{"formula": "BaSr2Mn2Si4O14", "sg": "C2, no. 5", "case": "V_Mn^{0} (4-fold site), 46-atom cell", "xc": "GGA-PBEsol", "net spin moment of the cell [μB]": 9, "largest spin moment on one atom [μB]": 3.126}
{"formula": "CuSc5Se8", "sg": "F-43m, no. 216", "case": "at 300 K", "xc": "r2SCAN meta-GGA", "frequency below which heat is carried in 100 nm grains (50%) [cm-1]": 45, "frequency below which heat is carried in 100 nm grains (90%) [cm-1]": 125}
{"formula": "Pd4Cu3Ga", "sg": "I4/mmm, no. 139", "xc": "GGA-PBEsol", "formation energy [eV per atom]": -0.35}
{"formula": "CsCuHgSiS4", "sg": "I2_12_12_1, no. 24", "xc": "HSE06 hybrid DFT", "calculated band gap [eV]": 3.44}
{"formula": "Bi7Ta3O18", "sg": "P1, no. 1", "case": "Cl_O, site 1a at 0.12 0.51 0.43", "xc": "r²SCAN with HSE06 band edges", "emission width at 300 K (hole capture at charge 0) [eV]": 0.65}
{"formula": "SrMnRuP2", "sg": "I-4m2, no. 119", "xc": "r2SCAN meta-GGA", "quadrupole coupling size (Mn) [MHz]": 24.5, "highest NQR line (Mn) [MHz]": 6.55, "field gradient Vzz (Ru) [×10²¹ V/m²]": 3.77, "field gradient's asymmetry (Ru)": 0.33, "quadrupole coupling size (Ru) [MHz]": 42.0, "highest NQR line (Ru) [MHz]": 12.3}
{"formula": "ZrNiP2", "sg": "P4/nmm", "xc": "r2SCAN meta-GGA", "rms displacement at 298 K (Zr, c) [Å]": 0.063, "rms displacement at 298 K (Zr, perpendicular to c) [Å]": 0.066, "rms displacement at 298 K (Ni, c) [Å]": 0.083, "rms displacement at 298 K (Ni, perpendicular to c) [Å]": 0.067, "rms displacement at 298 K (P, c) [Å]": 0.067, "rms displacement at 298 K (P, perpendicular to c) [Å]": 0.073}
{"formula": "tetragonal diindium trisulfide", "case": "Zr_In, site 16h at 0 0.02 0.67", "xc": "r²SCAN with HSE06 band edges", "remark": "further charges may be stable", "transition level above valence band (+1/0) [eV]": 1.85, "transition level below conduction band (+1/0) [eV]": 0.02}
{"formula": "Ti3SnO8", "sg": "C222, no. 21", "xc": "DFT-LDA", "calculated band gap [eV]": 2.39}
{"formula": "YSc2Ir", "sg": "Cmcm", "xc": "r2SCAN meta-GGA", "field gradient Vzz (Y) [×10²¹ V/m²]": 6.29, "field gradient's asymmetry (Y)": 0.16, "field gradient Vzz (Sc) [×10²¹ V/m²]": 0.59, "field gradient's asymmetry (Sc)": 0.58, "quadrupole coupling size (Sc) [MHz]": 3.13, "highest NQR line (Sc) [MHz]": 0.646}
{"formula": "LiLaCe2N4", "sg": "Cmcm", "xc": "r2SCAN meta-GGA", "energy above hull [meV/atom]": 0.0, "cohesive energy [eV/atom]": 5.54, "density [g/cm³]": 6.72}
{"formula": "Cr5Pt", "sg": "Cmmm, no. 65", "xc": "AM05", "remark": "doubtful: it includes the strain energy of another functional's geometry", "formation energy [eV per atom]": 0.09}
{"formula": "HoSe (holmium monoselenide)", "sg": "I4/mmm, no. 139", "case": "+3% uniaxial strain along [100], other dimensions held", "xc": "GGA-PBEsol", "remark": "doubtful: the result may have an error that comes from the set-up or the analysis", "shortest distance from Ho to its first shell of neighbours [Å]": 2.865}
{"formula": "B2 VRu", "sg": "Pm-3m, no. 221", "case": "at 600 K", "xc": "r2SCAN meta-GGA", "median free path (heat carriers) [nm]": 4.7, "median speed (heat carriers) [km/s]": 2.4, "median lifetime (heat carriers) [ps]": 2.1}
{"formula": "C20H24N6NiO4", "sg": "P-1", "xc": "r²SCAN+rVV10", "nearest neighbours (N–Ni) [Å]": 1.84}
{"formula": "ordered W0.5Mo0.5", "sg": "P2_1/m, no. 11", "xc": "r2SCAN meta-GGA", "interband ε2 (0.5 eV)": 21, "interband ε2 (0.75 eV)": 25, "interband ε2 (1 eV)": 21, "interband ε2 (1.25 eV)": 18, "interband ε2 (1.5 eV)": 20, "interband ε2 (2 eV)": 29}
{"formula": "Cd2OTe", "sg": "I-42d, no. 122", "xc": "HSE06+SOC", "undoped conductivity over relaxation time (300 K) [×10¹⁸ per Ω m s]": 0.0010, "undoped conductivity over relaxation time (600 K) [×10¹⁸ per Ω m s]": 0.15, "undoped conductivity over relaxation time (900 K) [×10¹⁸ per Ω m s]": 0.90}
{"formula": "Y3Ir2Ge2", "sg": "Pbcm", "xc": "r2SCAN meta-GGA", "calculated band gap with spin-orbit coupling [eV]": 0.00}
{"formula": "LiNiO2 (lithium nickel dioxide)", "sg": "C2/c, no. 15", "xc": "r²SCAN+U", "formation energy [eV per atom]": -1.50, "lab value": "LiNiO2 (R-3m): formation enthalpy = -593.2 kJ/mol (powder, 298 K, high-temperature oxide melt drop solution calorimetry)"}
{"formula": "LiAsO3 (lithium metaarsenate)", "sg": "C2/c, no. 15", "xc": "r2SCAN meta-GGA", "net magnetic moment [μB per atom]": 0.00}
{"formula": "Ba3NiSb2O9", "sg": "P-3m1", "xc": "r²SCAN+U", "hole mass (in the ab plane) [m_e]": 1.8, "hole mass (along c) [m_e]": 9.0}
{"formula": "Al4NP2Sb", "sg": "P-4m2, no. 115", "xc": "DFT-LDA", "volume [Å³ per atom]": 18.6}
{"formula": "SrS3", "sg": "P-421m", "case": "holes", "xc": "r²SCAN+SOC", "Seebeck coefficient at 900 K (doping 1e+18 per cm³) [μV/K]": 830, "Seebeck coefficient at 900 K (doping 1e+19 per cm³) [μV/K]": 632, "Seebeck coefficient at 900 K (doping 1e+20 per cm³) [μV/K]": 433, "Seebeck coefficient at 900 K (doping 1e+21 per cm³) [μV/K]": 235}
{"formula": "Y2TiNi3Ge4", "sg": "P-4m2, no. 115", "xc": "r2SCAN meta-GGA", "interband ε2 (0.5 eV)": 34, "interband ε2 (0.75 eV)": 32, "interband ε2 (1 eV)": 27, "interband ε2 (1.25 eV)": 29, "interband ε2 (1.5 eV)": 30, "interband ε2 (2 eV)": 17}